Simulation summary

Within r2SCAN meta-GGA, GeN2 in #205 (in the SiN2 lattice) is found to have a calculated smallest direct gap of 5.508 eV.

LiLa2NbO6 in P21/c (+0.5% biaxial strain in the (001) plane) was studied in HISS, where its calculated smallest direct gap equals 5.929 eV.

When unstrained CuAlS2 (chalcopyrite, I-42d) is measured, the band gap is 3.49 eV. chalcopyrite copper aluminum disulfide (under biaxial strain of +2% in the (110) plane, other dimensions fixed) was studied in r2SCAN meta-GGA, where its calculated smallest direct gap equals 2.092 eV.

PbCaS2 in #166 was studied in GW (G0W0 from PBEsol), where its calculated smallest direct gap equals 2.510 eV.

Within MS-PBEl, SrCaTi4O10 in #1 (ε_biax = -2% in the (100) plane) is found to have a calculated smallest direct gap of 3.473 eV.

CdPb5S2Se4 in #1 (in the CdHg5S2Se4 lattice) was studied in DFT (PBEsol), where its calculated smallest direct gap equals 0.559 eV.

Within r2SCAN+SOC, CdZn3Se3Te in #8 (under uniaxial strain of +3% in the [001] direction, other dimensions fixed) is found to have a calculated smallest direct gap of 0.608 eV.

NaLi2AcP2 in #164 (ε_biax = -4.5% in the (0001) plane) was studied in HISS+SOC, where its calculated smallest direct gap equals 1.771 eV.

As measured, SrHfO3 (Pnma) has a band gap of 6.1 eV (film, spectroscopic ellipsometry). strontium hafnate in #12 was studied in HSE06 hybrid DFT, where its calculated smallest direct gap equals 5.296 eV.

Within M06-HF, In5GaP4Sb2 in #25 (ε_biax = +0.8% in the (010) plane) is found to have a calculated smallest direct gap of 4.948 eV.

Mg4HgS5 in R3m was studied in GW (G0W0 from r2SCAN), where its calculated smallest direct gap equals 2.600 eV.

Within MGGAC, C6H16Al2Cl4N2 in #2 is found to have a calculated smallest direct gap of 6.907 eV.

Within HISS+SOC, In3Al4P7 in R3m (on the lattice of In3Al4As7) is found to have a calculated smallest direct gap of 2.346 eV.

Within HSE06 hybrid DFT, Sn2Pt2S3Se5 in #6 is found to have a calculated smallest direct gap of 1.033 eV and a median energy of the optical transitions of 3.806 eV.

Within TASK, BeMg4Se5 in #82 is found to have a calculated smallest direct gap of 5.111 eV.

The (11-20) face of YH2Cl in #191 (slab thickness = 3.8 Å) was studied in HSE06 hybrid DFT, where its calculated smallest direct gap equals 4.040 eV.